DFT results

BeCu2SiS4 (space group I-42m), +3% biaxial strain in the (100) plane by DFT-HSE06 => calculated smallest valence-to-conduction band gap at the same k-point 2.768 eV
monoclinic C₇H₄BrNS (space group P2₁), external pressure of 1.5 GPa by rVV10 => calculated smallest valence-to-conduction band gap at the same k-point 2.145 eV
antiperovskite Ca₃NBi by B3LYP => calculated smallest valence-to-conduction band gap at the same k-point 1.595 eV
orthorhombic ordered Cd₀.₇₅Zn₀.₂₅O (space group Cmmm) by DFT-HSE06 => calculated smallest valence-to-conduction band gap at the same k-point 0.889 eV [observed: Cd0.75Zn0.25O (alloy, Fm-3m): optical gap = 2.8 eV]
NaScSSe (space group R3m), on the lattice of NaYSSe by DFT-r2SCAN => calculated smallest valence-to-conduction band gap at the same k-point 2.486 eV
tetragonal carbon disulfide (CS₂) (space group P4₂/mnm), +2.25% biaxial strain in (001), no Poisson relaxation by HSE06+D3 => calculated smallest valence-to-conduction band gap at the same k-point 4.169 eV
post-perovskite MgGeO3 (space group Cmcm), +2% biaxial strain in the (100) plane by MN15-L => calculated smallest valence-to-conduction band gap at the same k-point 3.759 eV [observed: unstrained MgGeO3 (Pbca): optical gap = 5.68 eV (polycrystal, 295 K, diffuse reflectance)]
monoclinic Sr₂ZnNAs (space group P2₁/m) by N12-SX => calculated smallest valence-to-conduction band gap at the same k-point 1.538 eV
monoclinic CeFeC₂ (space group Cc) by HISS => calculated smallest valence-to-conduction band gap at the same k-point 0.612 eV
hexagonal NaAlAsH (space group P6₃mc) by CAM-B3LYP => calculated smallest valence-to-conduction band gap at the same k-point 6.069 eV, Voigt–Reuss–Hill shear modulus 26.67 GPa, modulus of elasticity (Hill average) 65.27 GPa, elastic constant C11 110.3 GPa, elastic constant C12 29.97 GPa, elastic constant C13 16.59 GPa
(100) tetragonal La₂NBi surface (space group P4/nmm), film thickness 11.9 Å by DFT-HSE06 (remark: doubtful: the gap is so narrow that the bands may be crossed or inverted) => calculated smallest valence-to-conduction band gap at the same k-point 0.112 eV
Na2BeGeP2 (space group P3m1) by DFT-HSE06 => calculated smallest valence-to-conduction band gap at the same k-point 2.398 eV
rhombohedral GeI₃ (space group R3̄) by DD-RSH-CAM => calculated smallest valence-to-conduction band gap at the same k-point 3.878 eV
Al4P3As (space group I-42m), +2.4% uniaxial strain along [001] by DD-r2SCANH => calculated smallest valence-to-conduction band gap at the same k-point 2.489 eV
C4H6O4 (space group P21/c) by rVV10 => calculated smallest valence-to-conduction band gap at the same k-point 3.285 eV
orthorhombic Ga₂TaSbO₈ (space group Cmmm), external pressure of 3 GPa by BLYP => calculated smallest valence-to-conduction band gap at the same k-point 1.739 eV